Computed values

When the (101̄) surface of antimony(III) selenide (Sb₂Se₃) (#11) (Se-terminated, with SbSe₂ beneath, from the bulk band edges) is calculated with r2SCAN+rVV10, the surface ionization energy is 4.76 eV. When Sb2Se3 (orthorhombic, Pbnm setting, Pnma) is measured, the surface ionisation energy is 5.13 eV ((100) face, XPS valence band edge and secondary electron cut-off).
When the (010) surface of Er2HfS5 (Pbam) is calculated with r2SCAN+rVV10 (remark: 4f levels left out), the surface ionization energy is 6.23 eV.
When the (100) surface of Mg7 Ni1 O8 (#123) (Mg₃NiO₄-terminated, with Mg₄O₄ beneath, from the bulk band edges) is calculated with r2SCAN+U, the surface ionization energy is 5.24 eV.
We ran HSE06 on the (001) surface of germanium(IV) sulfide (GeS₂) (#137) (S-terminated, with Ge beneath, from the bulk band edges) and found that its surface ionization energy is 6.41 eV.
We ran HISS on the (100) surface of Br1 Cs2 I3 Sn1 (#71) (slab thickness = 5.8 Å) and found that its surface ionization energy is 5.24 eV.
When the (101) surface of Ge2 Si1 (#141) (H-capped slab of thickness 7.7 Å) is calculated with AM05, the surface ionization energy is 4.38 eV.
When the (112) surface of Ag2ZnGeTe4 (I-4) (ending in half a plane of Te over Ag2ZnGe, from the bulk band edges) is calculated with HSE06, the surface ionization energy is 6.11 eV.
We ran HSE06 on the (110) surface of lithium cadmium borate (LiCdBO₃) (#2) (slab thickness = 4.4 Å) and found that its surface ionization energy is 6.42 eV.